## NaGaO2 (Pna21)
r2SCAN results
atomic volume: 13 Å3/atom
measured: volume 13.12 Å³/atom (diffraction)

## thallium copper mercury sulfide TlCuHgS2 (P2/c)
r²SCAN+rVV10 results
thallium electric field gradient (Vzz): 3.96 ×10²¹ V/m²
copper electric field gradient (Vzz): -10.3 ×10²¹ V/m²
EFG asymmetry parameter η at the Cu site: 0.13
absolute value of eQV_zz/h at the copper nucleus: 54.8 MHz
highest NQR transition frequency for Cu: 27.5 MHz

## ordered SrCuSi0.5Ge1.5 (Amm2)
PBEsol results
minimum optical phonon frequency ω_min at the Γ point (imaginary modes negative): 61.18 cm^-1

## thorium hafnium oxide ThHfO4 (C2/c)
G0W0 with the Bethe-Salpeter equation (from r²SCAN) results
calculated optical gap E_opt from G_0W_0 plus the Bethe-Salpeter equation: 6.50 eV
lowest direct excitonic transition energy from G₀W₀ and the Bethe–Salpeter equation: 6.54 eV
calculated exciton binding energy Eb accounted for in the optical band gap: 0.59 eV

## intermetallic ScZrPt2Zn2 (P-3m1)
r2SCAN results
N(EF) including spin-orbit coupling: 0.45 per eV per atom
cohesive energy per atom with spin-orbit coupling (SOC): 4.67 eV per atom

## SnGe4C (Cm)
optB86b-vdW results
N(E) within ~0.2 eV of EF: 0.104 states/eV per atom

## intermetallic V12IrSn3 (Pmmm)
r2SCAN results
density of states at the Fermi energy: 0.89 per eV per atom

## Tl3AsS3 (R3m)
r²SCAN+rVV10 results
linear strain along a (%) per 1% increase in volume: 0.33
percent c-axis strain at 1% volumetric strain: 0.33